Computed values

hexagonal Mg3RuNi2In3 (P-62m) / optPBE-vdW / cell volume per atom 17.9 Å3/atom
tetragonal WMn2Ge (P4/mmm), under biaxial strain of +0.75% in the (001) plane / SevenNet-0 (machine-learned potential) (remark: doubtful: it relaxed to a cell whose proportions differ from the given one's by over 8%) / cell volume per atom 13.3 Å3/atom
trigonal HfZrSe3Te (P3m1), ε_[1-100] = -2.25%, uniaxial / HSE06+D3(BJ) / cell volume per atom 24.4 Å3/atom
EuMg5 (P6/mmm) / GGA-PBEsol / cell volume per atom 26.3 Å3/atom; vs experiment: EuMg5 (P63/mmc): volume = 28.07 Å³/atom (diffraction)
monoclinic Pb2GdSbO6 (C2/m) / r²SCAN / cell volume per atom 14.6 Å3/atom
monoclinic Y8RhCu2 (C2/m) / r²SCAN / cell volume per atom 25.9 Å3/atom
triclinic AlBiS2 (P-1) / MACE-MPA-0 (machine-learned potential) / cell volume per atom 22.4 Å3/atom
rhombohedral Cu2Cr3SbSe8 (R-3m), parallel spin configuration / AM05 / cell volume per atom 20.9 Å3/atom